Simulation summary

In the lab, SrNiF6 (R-3m) shows a volume of 12.02 Å³/atom (diffraction). r²SCAN+U predicts that SrNiF6 (space group #166) has a volume per atom of 12.1 Å^3/atom.
When CoB (Pnma) is measured, the volume is 7.86 Å³/atom (diffraction). r²SCAN predicts that CoB (space group Pnma) has a volume per atom of 7.6 Å^3/atom.